r²SCAN run on SnGaSr (space group P-6m2, #187) finished: cell volume per atom = 29 Å³/atom [expt.: SnGaSr (P63/mmc): volume 27.91 Å³/atom (diffraction)]
HSE06+SOC run on Na2AgSb (space group Cmcm), electrons finished: thermoelectric power (TEP) at 300 K with doping of 1e+18 per cubic centimetre = -459 μV/K, thermoelectric power (TEP) at 300 K with doping of 1e+19 per cubic centimetre = -271 μV/K, thermoelectric power (TEP) at 300 K with doping of 1e+20 per cubic centimetre = -109 μV/K, thermoelectric power (TEP) at 300 K with doping of 1e+21 per cubic centimetre = -28 μV/K
r²SCAN run on Bi2CaAg4 (space group R-3m, #166) finished: density of states within about 0.2 eV of the Fermi energy = 0.163 states/eV per atom
r2SCAN+rVV10 shifted to the HSE06 gap run on C12H8N4O14Pr2 (space group C2/c, #15) finished: refractive index extrapolated to infinite wavelength = 1.70, electronic contribution to the dielectric constant = 2.88, RI at 589 nm = 1.73, birefringence Δn at long wavelengths = 0.220, birefringence at 589 nm = 0.243, reciprocal dispersive power = 28
HSE06 run on β-Si3N4, silicon-aluminum pair (Si_N–Al_Si) (remark: Al_Si–Si_N(+4) may not be converged) finished: metastable charge-state transition level (4+/3+) referenced to the VBM = 0.61 eV, metastable charge-state transition level (4+/3+) under the CBM = 5.16 eV
PBEsol run on Sc2Zn2AsSbO2 (space group P4mm) finished: lowest zone-center optical phonon frequency (negative if imaginary) = 43.78 cm-1
HSE12s run on SnAg2RaS4 (space group I222, #23), (010)-oriented surface, film thickness 7.2 Å finished: theoretical energy band gap = 2.8 eV
r²SCAN run on AuRuS2O8 (space group P-1, #2) finished: B/G ratio = 1.58, longitudinal sound velocity vL = 3.71 km/s, transverse sound velocity = 2.17 km/s, average sound velocity = 2.41 km/s, ΘD = 299 K, minimum lattice thermal conductivity = 0.78 W m-1 K-1
PET-OMAD-S (machine-learned potential) run on GaB5N3As3 (space group Cm, #8) finished: formation energy from the elements = -0.3 eV atom⁻¹
HSE06 run on GaZn2AgS4 (space group I-42m, #121) finished: theoretical energy band gap = 2.7 eV
SevenNet-l3i5 (machine-learned potential) run on Al2Ga3N4As (space group Cm, #8) finished: Hill-averaged shear modulus GH = 62.33 GPa, polycrystalline Young's modulus (Hill) = 160.4 GPa, VRH Poisson's ratio = 0.287, empirical Vickers hardness estimate = 9.412 GPa, isotropic aggregate VP = 6.437 km/s, isotropic aggregate VS = 3.519 km/s
HSE06 run on SnCdTl2O6 (space group R3, #146) finished: theoretical Eg^dir = 1.16 eV, theoretical band gap in the presence of spin-orbit coupling = 1.10 eV, theoretical lowest direct bandgap including spin-orbit interaction = 1.13 eV
r2SCAN+rVV10 run on Ti3AlN(100) [Pm-3m] on a NdMg2(100) [Fd-3m] substrate finished: work of separation = 1.97 J/m^2, shortest nearest-neighbor distance across the interface = 2.77 Å, junction contact potential = 1.10 eV
r²SCAN run on FeNi2 (space group Cmcm) finished: real relative permittivity (n² − k²) at 633 nm = -9.0, imaginary part of the relative permittivity at 633 nm = 26
r²SCAN run on Au4Sr2Ge3Si (space group P-4m2, #115) finished: volume-specific absorption cross-section σ_abs/V of a small sphere in H₂O (400–700 nm) = 22 μm²/μm³, volume-specific absorption cross-section σ_abs/V of a small sphere in H₂O (700–1350 nm) = 6.2 μm²/μm³
r²SCAN run on GeSi7 (space group P-43m) finished: E_hull = 4 meV per atom, cohesive energy = 4.57 eV atom⁻¹, mass per unit volume = 2.73 g/cm³